compound; symmetry; system; functional; remark; result; experiment
GaIn2; C2/m; -; DFT-r2SCAN; -; "unscreened Drude ħω_p 9.69 eV; lowest of the three principal unscreened plasma energies 9.50 eV; lowest plasmon frequency 11.76 eV; localised surface plasmon Q factor (−ε_1/ε_2) for 633 nm light 1.7; opaque-surface solar absorptance α_sol 12 %; visible light transmittance of a 10 nm film 12 %"; -
YCs3I6; P21/c; -; an estimate of Ce³⁺'s light (r²SCAN+U ΔSCF and a learned potential's force constants, scaled to measurement); -; estimated E_em (Ce³⁺, 5d→4f) 3.16 eV; -
SiTe; Cmc21; -; r²SCAN+D4; -; "phononic thermal conductivity κ_ph parallel to the crystallographic a axis at 300 K from the BTE at the r2SCAN level 13.01 W/(m·K); b-axis lattice thermal conductivity at 300 K from the Boltzmann transport equation with r2SCAN 1.21 W/(m·K); r2SCAN BTE lattice thermal conductivity along c at 300 K 14.32 W/(m·K); four-phonon contribution to the total scattering rate of heat-carrying phonons at 300 K (BTE, r2SCAN) 10.1 %; phonon mean-free-path at a normalised accumulated thermal conductivity of 0.5 at 300 K (Peierls–Boltzmann equation, r²SCAN) 26.7 nm; mean κ_lat at 300 K with no phonon–isotope scattering (r2SCAN phonon BTE) 9.98 W/(m·K)"; -
Al2Nb2ZrHf3; Pm; -; DFT-r2SCAN; -; net magnetic moment μ 0.00 μB per atom; -
In2SeS; Cm; -; HSE06+D3; doubtful: it relaxed to a cell whose proportions differ from the given one's by over 8%; "theoretical lowest direct band-gap energy E_dir 2.347 eV; G_H 14.58 GPa; isotropic Young's modulus in the Voigt–Reuss–Hill (VRH) scheme 35.84 GPa; Poisson's ratio from the Hill-averaged bulk and shear moduli 0.229"; -
Ca4H6O; P42/nmc; -; DFT-r2SCAN; -; electron effective mass 1.60 m₀; -
Ag2FeF6; C2/m; -; r²SCAN+U; -; "partial DOS of Ag 4d states at E_F per eV and Ag atom 1.27; partial DOS of Fe 3d states at E_F per eV and Fe atom 0.086; partial DOS of F 2p states at E_F per eV and F atom 0.21"; -
HfZrO4; P-4m2; -; DFT-r2SCAN; -; "electric field gradient V_zz at Hf 16.2 ×10²¹ V/m²; Hf quadrupolar asymmetry parameter η_Q 0.00; magnitude of the Hf quadrupole coupling constant 1316 MHz; frequency of the uppermost Hf NQR line 282 MHz; electric field gradient V_zz at Zr 5.67 ×10²¹ V/m²; Zr quadrupolar asymmetry parameter η_Q 0.00"; -
lanthanum calcium borate (CaLa2B10O19); C2; -; DFT-r2SCAN; -; effective longitudinal optical phonon frequency 69 meV; -
CrTi3Se8; R-3m; -; r²SCAN+rVV10; -; net magnetic moment μ 0.00 μB per atom; -
Be2SeS; R3m; -; DFT-HSE06; -; theoretical band-gap energy 3.44 eV; -
Cu2AuIn4; R-3m; -; DFT-r2SCAN; -; "electric field gradient V_zz at Cu -2.58 ×10²¹ V/m²; Cu quadrupolar asymmetry parameter η_Q 0.00; magnitude of the Cu quadrupole coupling constant 13.7 MHz; frequency of the uppermost Cu NQR line 6.87 MHz"; -
HgLiPO4; P-421m; positive charge carriers (holes); r²SCAN with spin–orbit coupling; -; "S at carrier concentration 1e+18 cm⁻³ and T = 600 K 785 μV/K; S at carrier concentration 1e+19 cm⁻³ and T = 600 K 586 μV/K; S at carrier concentration 1e+20 cm⁻³ and T = 600 K 388 μV/K; S at carrier concentration 1e+21 cm⁻³ and T = 600 K 192 μV/K"; -
HfO2(110) [Pca21]/Dy2O3(110) [Ia-3] interface; -; -; r²SCAN+rVV10; -; "W_sep 3.33 J/m^2; shortest film–substrate distance 2.05 Å; interfacial dipole 1.98 eV"; -
NH4NaPO3F·H2O; Pc; -; r²SCAN+rVV10; -; atomic volume 9.2 Å^3/atom; volume 9.63 Å³/atom (299 K, diffraction)
GaZnNi; Pmmm; -; DFT-r2SCAN; -; "electric field gradient V_zz at Ni 2.33 ×10²¹ V/m²; Ni quadrupolar asymmetry parameter η_Q 1; magnitude of the Ni quadrupole coupling constant 9.11 MHz; frequency of the uppermost Ni NQR line 5.26 MHz; electric field gradient V_zz at Zn 10.7 ×10²¹ V/m²; Zn quadrupolar asymmetry parameter η_Q 0.42"; -